Computed values

crystal; symmetry; system; expt.; method; remark; result
tavorite iron fluorosulfate; C2/c, no. 15; -; -; r2SCAN+U; -; "mean on-site force constant Φ_ii of Fe 273 N/m; mean on-site force constant Φ_ii of S 1208 N/m; mean on-site force constant Φ_ii of O 374 N/m; mean on-site force constant Φ_ii of F 127 N/m"
SrNb₂V₂O₁₁; Cm, no. 8; -; -; DFT-r2SCAN; -; "powder SHG coefficient 2.01 pm/V; largest nonlinear optical coefficient d with fundamental and second harmonic polarised in the same direction 3.75 pm/V; Miller coefficient 0.045 pm/V"
Fe₄OF₆; P4₂/nmc, no. 137; -; -; r2SCAN+U; -; "elastic constant C11 169 GPa; elastic constant C12 117 GPa; elastic constant C13 87.7 GPa; elastic constant C33 206 GPa; elastic constant C44 31.7 GPa; elastic constant C66 51.0 GPa"
sodium antimony disulfide (NaSbS₂); C2/m, no. 12; -; NaSbS2 (C2/c): optical gap = 1.73 eV (at room temperature, by diffuse reflectance, on a powder); DFT-HSE06; -; computed band gap E_g 0.87 eV
lanthanum yttrium sulfide (LaYS₃); Pnma, no. 62; at 600 kelvin; -; r2SCAN+rVV10; -; "phonon frequency at 50% of cumulative κ_lat (grain size 100 nm) 54 1/cm; phonon frequency at 90% of cumulative κ_lat (grain size 100 nm) 189 1/cm"
Mo4O4(PO4)5; Cc; -; -; r2SCAN+U; -; "ΔE_hull 5 meV/atom; density 3.21 g/cm^3"
C₇H₁₀FO₇PS; P1̄, no. 2; -; -; DFT-r2SCAN; -; r2SCAN band gap without spin-orbit coupling 4.61 eV
Cs2KInCl4; Cm; -; -; EV93; -; direction-averaged hole mass m_h (harmonic mean) 0.794 m₀
Nb₄GaC₂P; P6̄m2, no. 187; (112̄0) facet, 8.0 Å thick layer; -; optB88-vdW; -; work function φ 3.78 eV
Co4IrPt4; C2/m; -; -; DFT-r2SCAN; -; "highest magnetic moment on any atom 2.18 μB; magnetization 0.98 T; unsigned degree of spin polarisation at E_F 54 %; ferromagnetic stabilization energy relative to the lowest competing magnetic order 32.3 meV per magnetic atom"
BaScRhO₆; P3̄1c, no. 163; -3% equibiaxial strain in (0001); -; PET-OMat-S (machine-learned potential); -; "strain energy per atom 14.38 meV/atom; mean in-plane stress (negative in compression) -4.908 GPa"
BiSb₃Se₄Te₂; R3m, no. 160; -; -; rVV10; -; mean atomic volume 30.5 Å³/atom
RbKAuSb; Ama2, no. 40; -; -; MACE-MPA-0 (machine-learned potential); -; "G_VRH 7.66 GPa; Young's modulus E in the Hill approximation 20.18 GPa; ν_H 0.318; isotropic aggregate V_P 2.397 km/s; polycrystalline shear wave velocity 1.238 km/s; Debye temperature from elastic wave velocities 124.0 K"
wurtzite magnesium telluride; P6₃mc, no. 186; -; volume = 32.42 Å³/atom (diffraction); DFT-PBEsol; -; mean atomic volume 33.4 Å³/atom
Tl₄Al₃Ge₃O₁₂Cl; P4̄3n, no. 218; temperature: 300; -; Boltzmann equation in PET-MAD, on a structure that the potential relaxed and DFT didn't; -; "relative coherence contribution to the lattice thermal conductivity at 300 K (BTE, machine-learned potential) 44.04 %; 4ph share of the total scattering rate of heat-carrying phonons at 300 K (phonon BTE with an ML potential) 12.7 %; phonon MFP at 50% of cumulative κ_L at 300 K from the Boltzmann transport equation with an MLIP 4.0 nm; lattice thermal conductivity along the a axis at 300 K from the Boltzmann transport equation with a machine learning interatomic potential 0.99 W/mK; b-axis lattice thermal conductivity at 300 K (machine-learned interatomic potential, phonon BTE) 0.99 W/mK; c-axis lattice thermal conductivity at 300 K from the Boltzmann transport equation with a machine-learned potential 0.99 W/mK"
RbLiO; P4/nmm, no. 129; -; -; AK13; doubtful; direction-averaged hole mass m_h (harmonic mean) 2.688 m₀
holmium oxysulfate (Ho₂O₂(SO₄)); C2/c, no. 15; hole transport; -; DFT-HSE06; -; "maximum power factor divided by relaxation time at 300 K 43 ×10¹⁰ W/(m K² s); maximum power factor divided by relaxation time at 600 K 57 ×10¹⁰ W/(m K² s); maximum power factor divided by relaxation time at 900 K 56 ×10¹⁰ W/(m K² s)"
Sr₃Pd₄Ge₄; I4̄3m, no. 217; -; -; DFT-r2SCAN; -; mean atomic volume 22.0 Å³/atom
Sr₃NiInO₆; P2₁/c, no. 14; -; -; DFT-HSE06; -; computed minimum direct energy gap 2.40 eV
TiVAt₆; P3̄1m, no. 162; -; -; r2SCAN+rVV10; -; "m_h* (ab plane) 8.4 m₀; hole eff. mass (c direction) 0.65 m₀"
RePdP₂; P2₁/m, no. 11; -; -; r2SCAN+rVV10; -; E_f -0.38 eV atom⁻¹
ScSbS₃; I4/mmm, no. 139; -; -; r2SCAN+rVV10; -; magnetic moment 0.00 μB/atom
Y₂Mn₇B₃; P6/mmm, no. 191; -; -; DFT-r2SCAN; -; "magnetization 0.78 T; DOS spin polarization at E_F -55 %"
La2ZnO4; Pnma; electrons; -; HSE06 + spin-orbit coupling; -; "thermoelectric power (TEP) at 900 K with doping of 1e+18 per cubic centimetre -567 uV/K; thermoelectric power (TEP) at 900 K with doping of 1e+19 per cubic centimetre -369 uV/K; thermoelectric power (TEP) at 900 K with doping of 1e+20 per cubic centimetre -182 uV/K; thermoelectric power (TEP) at 900 K with doping of 1e+21 per cubic centimetre -38 uV/K"